Computed values

Mn₄CsSbS₃ (space group Cmcm) by DFT-HSE06 → theoretical least direct gap 2.48 eV, density 3.23 g/cm³, energy above competing phases 6 meV/atom
InCuLa₂S₅ (space group Pnma) by DFT-HSE06 → theoretical least direct gap 1.87 eV, theoretical band gap with spin-orbit coupling 1.83 eV
BiYBa₂O₆ (space group C2/m) by DFT-HSE06 → theoretical least direct gap 3.82 eV
spinel Al₂ZnSe₄ by DFT-HSE06 → theoretical least direct gap 2.58 eV, theoretical band gap with spin-orbit coupling 2.39 eV, theoretical least direct gap with spin-orbit coupling 2.39 eV; vs observed: Al2ZnSe4 (I-4): band gap = 3.52 eV (13 K, optical energy gap), band gap = 3.52 eV (at 13 K, by optical spectroscopy, on a single crystal)
ZnB2S4O16 (space group P21/c) by DFT-HSE06 → theoretical least direct gap 7.51 eV, theoretical band gap with spin-orbit coupling 7.51 eV
IrBiAc₂O₈ (space group P1̄) by DFT-HSE06 → theoretical least direct gap 2.23 eV
RhCa₂O₄ (space group Cmmm) by DFT-HSE06 → theoretical least direct gap 1.59 eV
WTi₃N₆ (space group R3̄) by DFT-r2SCAN → theoretical least direct gap 1.50 eV